## Y$_{2}$IrPdSi$_{4}$ [Amm2, #38]
r2SCAN results
mean Bader charge (Y): 1.74 e
mean Bader charge (Ir): -2.62 e
mean Bader charge (Pd): -1.49 e
mean Bader charge (Si): 0.16 e

## Cd$_{2}$Hg$_{4}$TeS$_{3}$Se$_{2}$ [P1, #1]
PET-OMAD-S (machine-learned potential) results
formation energy: -0.30 eV/atom

## Sb$_{3}$O$_{4}$F [P2$_{1}$/c, #14], F vacancy defect
HSE06 results
remark: further charges may be stable
transition level above valence band (+1/-1): 2.78 eV
transition level below conduction band (+1/-1): 1.21 eV

## MgSnSb$_{2}$ [I-42d, #122]
MACE-MPA-0 (machine-learned potential) results
bulk modulus: 44 GPa

## Na$_{5}$In$_{2}$Ga$_{3}$O$_{10}$ [P-1, #2]
r2SCAN+rVV10 results
formation energy: -2.01 eV/atom

## Mg8Au2Ga [C2/m]
r2SCAN results
states at the Fermi level per eV per atom of its element (Au 5d): 0.032
states at the Fermi level per eV per atom of its element (Ga 4s): 0.043
states at the Fermi level per eV per atom of its element (Ga 4p): 0.54

## TaCoPtZn [I-4m2]
PBEsol results
formation energy: -0.42 eV/atom

## BaHfWO6 [P-1]
r2SCAN results
volume: 16.2 Å³/atom

## YHf$_{4}$N$_{6}$ [Cmcm, #63]
r2SCAN results
density: 10.79 g/cm³
energy above competing phases: -57 meV/atom
cohesive energy: 7.27 eV/atom
states at Fermi level: 0.10 per eV per atom

## MnPtS$_{4}$ [C2/m, #12]
r2SCAN+rVV10 results
calculated least direct gap: 0.67 eV
calculated band gap with spin-orbit coupling: 0.67 eV

## CaAlSiN3 [P21]
r2SCAN results
switching barrier upper bound: 287 meV/atom
polar well depth upper bound: 281 meV/atom
ideal switching field upper bound: 61.4 MV/cm
non-polar reference's energy above the crystal: 287 meV/atom

## Yb2W2C3 [C2/m]
r2SCAN results
field gradient Vzz (W): -15.5 ×10²¹ V/m²
field gradient's asymmetry (W): 0.86

## Hf$_{3}$Nb$_{7}$Cu$_{4}$ [P4/mmm, #123]
r2SCAN results
volume: 17.0 Å³/atom

## SrCu3Mn4O12 [Im-3], transition: Curie
HSE06 fit to orders results
mean-field Curie temperature by the fit to orders in HSE06: 219 K
Curie-Weiss temperature by the fit to orders in HSE06: -171 K
magnon bandwidth by the fit to orders in HSE06: 152 meV
spin-wave stiffness by the fit to orders in HSE06: 132 meV Å²

## Ti$_{5}$Cr [Cmmm, #65]
r2SCAN results
elastic constant (C11): 172 GPa
elastic constant (C12): 61.0 GPa
elastic constant (C13): 83.1 GPa
elastic constant (C22): 170 GPa
elastic constant (C23): 83.9 GPa
elastic constant (C33): 148 GPa

## CuMn4O8 [C2/m]
r2SCAN+U results
elastic constant (C46): 5.5 GPa

## Ti3Li [P4/mmm]
HSE06 results
lowest optical phonon at the zone centre (negative if imaginary): 121.6 cm⁻¹

## BaNiCuGe [R3m, #160]
r2SCAN results
interband ε2 (0.5 eV): 26
interband ε2 (0.75 eV): 34
interband ε2 (1 eV): 25
interband ε2 (1.25 eV): 19
interband ε2 (1.5 eV): 16
interband ε2 (2 eV): 11

## C$_{10}$H$_{8}$Br$_{2}$Cl$_{2}$N$_{2}$Pd [P-1, #2], at p = 2 GPa
rVV10 results
volume: 12.0 Å³/atom
measured: C10H8Br2Cl2N2Pd (P-1) at ambient pressure: volume = 14.00 Å³/atom (150 K, diffraction)

## Pd$_{2}$ZnIn [Fm-3m, #225]
r2SCAN results
absorption of a small sphere in water (400 to 700 nm): 38 μm²/μm³
absorption of a small sphere in water (700 to 1350 nm): 1.3 μm²/μm³

## La$_{2}$O$_{2}$(CO$_{3}$) [Ama2, #40], free carriers (electrons)
HSE06 + SOC results
Seebeck coefficient at 600 K (doping 1e+18 per cm³): -670 μV/K
Seebeck coefficient at 600 K (doping 1e+19 per cm³): -472 μV/K
Seebeck coefficient at 600 K (doping 1e+20 per cm³): -277 μV/K
Seebeck coefficient at 600 K (doping 1e+21 per cm³): -101 μV/K

## VO$_{2}$ [Cc, #9]
r2SCAN+U results
volume: 11.3 Å³/atom
measured: VO2 (P21/c): volume = 9.84 Å³/atom (diffraction)

## Sc$_{8}$Pt$_{4}$Cu$_{2}$ZnCd [P2/m, #10], biaxially strained by -0.8% in the (001) plane
optPBE-vdW results
density of states within about 0.4 eV of the Fermi level: 0.679 states/eV per atom

## CaGeF6 [R-3]
HSE06 results
calculated least direct gap: 9.03 eV
calculated band gap with spin-orbit coupling: 8.98 eV

## CuNiP2O7 [C2]
r2SCAN+U results
largest spin moment within a sphere: 1.72 μB

## rock salt LaSe [Fm-3m, #225]
r2SCAN+rVV10 results
formation energy: -2.27 eV/atom
measured: formation enthalpy = -398.5 kJ/mol, or -2.0651 eV/atom (298 K)

## Sc3TiN4 [Cmmm]
r2SCAN results
mean Bader charge (Sc): 1.83 e
mean Bader charge (Ti): 1.95 e
mean Bader charge (N): -1.86 e

## SnSbTeSe$_{2}$ [P2$_{1}$/m, #11]
r2SCAN+rVV10 results
mean Bader charge (Sn): 0.99 e
mean Bader charge (Sb): 0.82 e
mean Bader charge (Te): -0.44 e
mean Bader charge (Se): -0.68 e

## Au$_{2}$CdGeS$_{4}$ [I-42m, #121], using the Ag$_{2}$CdGeS$_{4}$ cell parameters
PBEsol results
mean distance to the nearest neighbour: 2.358 Å
mean distance from the Au site to its 4 nearest neighbours: 2.478 Å

## TaRuOsAl [F-43m, #216]
r2SCAN results
formation energy: -0.75 eV/atom

## Sr$_{2}$GdBiO$_{6}$ [P2$_{1}$/c, #14], at T = 600 K
r2SCAN results
lattice thermal conductivity: 1.7 W/(m K)
isotopically pure lattice thermal conductivity: 1.7 W/(m K)
lattice thermal conductivity in 100 nm grains: 1.5 W/(m K)
lattice thermal diffusivity: 0.67 mm²/s
isochoric heat capacity: 2.61 MJ/(m³ K)
heat capacity weighted anharmonic linewidth percent of frequency: 7.3

## SnGeSi6 [I-4], 3 + 3 superlattice
r2SCAN results
volume: 22.0 Å³/atom